Calculated properties

Task: estimate the r²SCAN+rVV10 result for TlSmSe2 (R-3m).
Answer: average volume per atom 30 A^3/atom

Q: What does PBEsol give for Cs<sub>2</sub>Li<sub>2</sub>Cd<sub>2</sub>TeSe<sub>3</sub> (C2, no. 5)?
A: The mean clamped-ion dielectric constant is 5.558 and the isotropically averaged refractive index n(λ → ∞) is 2.357.

Task: estimate the r²SCAN result for BaIr<sub>2</sub>Ga<sub>9</sub> (P6/mmm, no. 191).
Answer: reflectance at 450 nm 58 %, reflectance at 550 nm 59 %, reflectance at 633 nm 61 % and reflectance at 650 nm 61 %

Q: What does r²SCAN+rVV10 give for Na<sub>2</sub>Zn<sub>2</sub>(C<sub>2</sub>O<sub>4</sub>)<sub>3</sub>·2H<sub>2</sub>O (P2<sub>1</sub>/c, no. 14)?
A: The stiffness matrix element C<sub>46</sub> is 1.8 GPa.

Q: What does r²SCAN+U give for Cu<sub>2</sub>FeSc<sub>4</sub>AlO<sub>10</sub> (P-6m2, no. 187)?
A: The magnetization M is 0.0 μ_B/atom.

Q: What does PET-OMAD-S (machine-learned potential) give for LiLaRhSb (F-43m, no. 216)?
A: The bulk modulus is 88 GPa.

Q: What does HSE06 give for RbYS<sub>2</sub> (P6<sub>3</sub>/mmc, no. 194) (+0.75% isotropic strain within the (10-10) plane)?
A: The average volume per atom is 28 A^3/atom.
In experiments on unstrained RbYS2 (R-3m), the volume is 26.95 Å³/atom (302 K, diffraction).

Task: estimate the r²SCAN result for CaNb<sub>2</sub>Al<sub>4</sub> (I4/mmm, no. 139).
Answer: interband ε<sub>2</sub> at 0.5 eV 47, interband ε<sub>2</sub> at 0.75 eV 46, interband ε<sub>2</sub> at 1 eV 31, interband ε<sub>2</sub> at 1.25 eV 18, interband ε<sub>2</sub> at 1.5 eV 14 and interband ε<sub>2</sub> at 2 eV 18

Task: estimate the r²SCAN result for Co<sub>6</sub>Ni<sub>5</sub>Rh (Cmmm, no. 65).
Answer: ⟨V<sub>Bader</sub>⟩(Co) 10.5 Å^3, ⟨V<sub>Bader</sub>⟩(Ni) 10.9 Å^3 and ⟨V<sub>Bader</sub>⟩(Rh) 14.5 Å^3

Q: What does r²SCAN+rVV10 give for beryllium telluride (P-3m1, no. 164)?
A: The average volume per atom is 24 A^3/atom.

Q: What does HSE03 give for Co3Pd2Ge3 (P3m1) (on the lattice of Co3Pd2Ni3)?
A: The density of states N(E) averaged over approximately E<sub>F</sub> ± 0.2 eV is 0.299 states/eV per atom, the spin polarization around the Fermi energy is -14.55 % and the largest single-site spin moment (m<sub>max</sub>) is 1.824 μB.

Task: estimate the r²SCAN result for V5B12 (R-3m).
Answer: density 4.67 g/cm³, decomposition energy (negative if stable) -4 meV per atom, cohesive energy per atom 6.43 eV atom⁻¹ and DOS at E<sub>F</sub> 0.17 per eV per atom

Task: estimate the rVV10 result for Hf<sub>2</sub>VS<sub>3</sub>Te<sub>3</sub> (P3m1, no. 156).
Answer: density 6.449 g/cm³, mean nearest-neighbour distance 2.668 Å, unit cell dimension a 3.729 Å, lattice parameter c 18.96 Å and mean V-site bond distance (CN = 3) 2.396 Å

Q: What does r²SCAN give for RaCuO<sub>2</sub> (Cmcm, no. 63)?
A: The calculated minimum vertical gap between the valence and conduction bands is 0.96 eV and the calculated band gap including spin-orbit coupling is 0.91 eV.

Task: estimate the r²SCAN+rVV10 result for Li₂CeI₈ (C2/m, no. 12).
Answer: average QTAIM charge of Li 0.89 e, average QTAIM charge of Ce 1.86 e and average QTAIM charge of I -0.46 e

Q: What does r²SCAN+U give for BaMo(PO<sub>4</sub>)<sub>2</sub> (P-3, no. 147)?
A: The Mo atomic magnetic moment μ(Mo) is 1.17 μB.
When BaMo(PO4)2 (C2/m) is measured, the ordered moment is 1.42 μB (for Mo, with a calculated covalent form factor, at 1.5 K, by neutron diffraction, on a powder).